DFT results

wurtzite CdS by PET-MAD-S 1.6 (machine-learned potential) -> volume 25 Å³/atom [experiment: volume = 25.12 Å³/atom (diffraction)]
Pb$_3$La (Pm$\bar{3}$m), at 2 GPa by r2SCAN+D3(BJ) -> volume 29 Å³/atom [experiment: Pb3La (Pm-3m) at ambient pressure: volume = 29.52 Å³/atom (diffraction)]
ZrS$_3$ (P2$_1$/m) by r²SCAN -> volume 22 Å³/atom
NaLiCl2 (Pna21) by r²SCAN -> volume 24 Å³/atom